When LaHfN3 [Amm2] is calculated with the learned potential PET-MAD, at its own relaxed structure and not DFT's, the volume in a learned potential, at its own relaxed structure is 13.80 Å³ per atom, the formation energy in a learned potential, at its own relaxed structures is -1.340 eV per atom and the energy above rivals in a learned potential, at its own relaxed structures is 207 meV per atom.

We ran CHGNet 0.3.0+D3(BJ) (machine-learned potential) on an ultrathin sheet of monoclinic BiSbTe3 [C2/m, no. 12] (2-layer stack) and found that its cleavage energy is 0.4 J/m2.

We ran DFT-r2SCAN on SrCu2SiSe4 [I222] and found that its hole mass in the heaviest direction is 0.672 mₑ and its holes' distance to the next band at their edge is 1.54 eV.

When fcc Ca [Fm-3m] (at 3 GPa) is calculated with PET-OMAD-S (machine-learned potential), the longitudinal speed of sound in a polycrystal is 4.551 km/s, the transverse speed of sound in a polycrystal is 2.306 km/s and the elastic Debye temperature is 234.8 K. Experiment gives Ca (Fm-3m) at ambient pressure a Debye temperature of 230 K (compiled low-temperature limit). Experiment gives Ca (fcc (A1), Fm-3m) at ambient pressure a longitudinal speed of sound of 4180 m/s, or 4.18 km/s (348 K) and a transverse speed of sound of 2210 m/s (348 K).

We ran AM05 on trigonal Sc2AlN3 [P3m1, no. 156] and found that its computed band gap is 2.6 eV.

We ran DFT-PBEsol on lonsdaleite germanium and found that its shear modulus (Hill average) is 46.11 GPa, its Young's modulus (Hill average) is 112.0 GPa, its elastic constant C11 is 133.0 GPa, its elastic constant C12 is 36.55 GPa, its elastic constant C13 is 24.19 GPa and its elastic constant C33 is 153.0 GPa. In experiments on Ge (Fd-3m), the Young's modulus is 132 GPa. In experiments on Ge (cubic, Fd-3m), the shear modulus is 53.82 GPa (298 K).

We ran SevenNet-0 (machine-learned potential) on cubic ruthenium monosilicide [P2_13, no. 198] (in the unit cell of CoSi) and found that its lowest optical phonon at the zone centre (negative if imaginary) is 161.6 cm⁻¹.

We ran DFT-r2SCAN on Li5Ta3S10 [Cm] (no spin) and found that its density is 4.44 g/cm³, its cohesive energy is 4.65 eV/atom and its states at Fermi level is 0.04 per eV per atom.